Calculated properties

Q: What does DFT-PBEsol give for antifluorite Li2S (Fm-3m)?
A: The lowest optical phonon at the zone centre (negative if imaginary) is 335.1 cm⁻¹.

Task: estimate the PET-OMat-S (machine-learned potential) result for ScInN2 (P4/mmm).
Answer: lowest optical phonon at the zone centre (negative if imaginary) 152.5 cm⁻¹

Q: What does PET-OMAD-S (machine-learned potential) give for YAg2 (I4/mmm) (in the unit cell of ScAg2)?
A: The lowest optical phonon at the zone centre (negative if imaginary) is 148.2 cm⁻¹.

Q: What does DFT-r2SCAN give for NiCuRu (P3m1)?
A: The lowest optical phonon at the zone centre (negative if imaginary) is 111.2 cm⁻¹.

Task: estimate the DFT-PBEsol result for ZrO2 (P42/nmc) (+3% uniaxial strain along [110]).
Answer: lowest optical phonon at the zone centre (negative if imaginary) 77.42 cm⁻¹, mean lattice thermal conductivity at 300 K 3.862 W/(m K), lattice thermal conductivity across the c axis at 300 K 4.188 W/(m K), lattice thermal conductivity along the c axis at 300 K 3.210 W/(m K) and mean lattice thermal conductivity at 300 K with a single isotope of each element 3.870 W/(m K)
When unstrained ZrO2 (tetragonal, P42/nmc) is measured, the thermal conductivity is 2.5 W/(m K) (ceramic, 293 K, Y2O3-stabilised (Y-TZP)).

Task: estimate the DFT-PBEsol result for NiSi3P4 (I-42m) (-1.5% biaxial strain in the (001) plane).
Answer: lowest optical phonon at the zone centre (negative if imaginary) 127.9 cm⁻¹, mean lattice thermal conductivity at 300 K 35.19 W/(m K), lattice thermal conductivity across the c axis at 300 K 35.71 W/(m K), lattice thermal conductivity along the c axis at 300 K 34.16 W/(m K) and mean lattice thermal conductivity at 300 K with a single isotope of each element 36.31 W/(m K)
In the lab, unstrained NiSi3P4 (I-42m) shows a thermal conductivity of 10 W/(m K) (polycrystal, 300 K, PPMS thermal transport option).

Q: What does DFT-PBEsol give for Mg3HgSe4 (P-43m)?
A: The lowest optical phonon at the zone centre (negative if imaginary) is 38.49 cm⁻¹, the mean electronic relative permittivity is 6.132, the mean lattice thermal conductivity at 300 K is 3.021 W/(m K), the mean lattice thermal conductivity at 300 K with a single isotope of each element is 3.088 W/(m K), the long-wavelength refractive index (mean over directions) is 2.476 and the birefringence (extraordinary less ordinary index) is 0.000.

Task: estimate the DFT-PBEsol result for wurtzite BP (P63mc) (at 3 GPa).
Answer: lowest optical phonon at the zone centre (negative if imaginary) 208.4 cm⁻¹, mean lattice thermal conductivity at 300 K 487.0 W/(m K), lattice thermal conductivity across the c axis at 300 K 522.6 W/(m K), lattice thermal conductivity along the c axis at 300 K 415.7 W/(m K) and mean lattice thermal conductivity at 300 K with a single isotope of each element 536.0 W/(m K)
Experimentally, BP (F-43m) at ambient pressure has a thermal conductivity of 350 W/(m K) (300 K).